First-principles data

## Y$_{3}$ZnIn$_{2}$ (P4/mmm)
r2SCAN meta-GGA results
atomic volume: 25 A^3/atom

## FeCoNi3 (Cm)
HSE06 hybrid DFT results
remark: doubtful: the cell isn't fully relaxed
atomic volume: 12 A^3/atom

## Li$_{2}$PbGeS$_{4}$ (I$\bar{4}$2m)
DFT-LDA results
atomic volume: 20 A^3/atom

## CaW4C4 (I4/m)
DFT (PBEsol) results
atomic volume: 12 A^3/atom

## bismuth(III) sulfide (R$\bar{3}$c), -0.8% uniaxial strain along [0001]
HSE06 hybrid DFT results
atomic volume: 28 A^3/atom
lab value: unstrained Bi2S3 (Pnma): volume 25.35 Å³/atom (diffraction)

## CaF2-type cobalt disilicide
r2SCAN meta-GGA results
atomic volume: 12 A^3/atom
lab value: volume 12.87 Å³/atom (diffraction)

## Pt2Ni3Pb4 (P3m1), at 3 GPa
HSE06 hybrid DFT results
atomic volume: 18 A^3/atom

## BaSbP (P2$_{1}$/m)
r2SCAN+rVV10 results
atomic volume: 30 A^3/atom

## TiAuAg (I4mm)
TM results
atomic volume: 17 A^3/atom

## BeZnS$_{2}$ (R3m), -0.8% biaxial strain in the (0001) plane
r2SCAN meta-GGA results
atomic volume: 17 A^3/atom

## NaBeBO$_{3}$ (P$\bar{1}$)
r2SCAN meta-GGA results
atomic volume: 10 A^3/atom

## orthorhombic lanthanum indate (Pnma), no spin
r2SCAN meta-GGA results
atomic volume: 14 A^3/atom
lab value: LaInO3 (Pnma): volume 13.97 Å³/atom (295 K, diffraction)

## cesium hexafluoronickelate(IV) (Fm$\bar{3}$m)
r2SCAN meta-GGA results
atomic volume: 19 A^3/atom

## Mg$_{4}$SnSe$_{5}$ (Immm)
optB88-vdW results
atomic volume: 23 A^3/atom

## C$_{22}$H$_{24}$O$_{16}$Sm$_{2}$ (P$\bar{1}$)
r2SCAN+rVV10 results
atomic volume: 10 A^3/atom

## AcBi$_{12}$Sc$_{11}$O$_{36}$ (P1)
r2SCAN meta-GGA results
atomic volume: 14 A^3/atom

## HgZnSe2 (R3m)
r2SCAN meta-GGA results
atomic volume: 26 A^3/atom

## BaAu$_{6}$Si$_{2}$ (P4/mmm)
r2SCAN meta-GGA results
atomic volume: 23 A^3/atom

## Hf$_{8}$Si (I4/mmm)
MACE-MPA-0 (machine-learned potential) results
atomic volume: 21 A^3/atom

## AuRhSe2 (R-3m)
DFT (PBEsol) results
atomic volume: 22 A^3/atom

## Pb$_{2}$RuTaO$_{6}$ (P4/mmm)
DFT (PBEsol) results
atomic volume: 13 A^3/atom

## Fe$_{6}$CoAl (R$\bar{3}$m)
r2SCAN meta-GGA results
atomic volume: 12 A^3/atom

## Rh$_{4}$AuAl$_{5}$ (P4/mmm)
r2SCAN meta-GGA results
atomic volume: 14 A^3/atom

## Fe$_{2}$Co$_{2}$Ge (R$\bar{3}$m)
r2SCAN meta-GGA results
atomic volume: 12 A^3/atom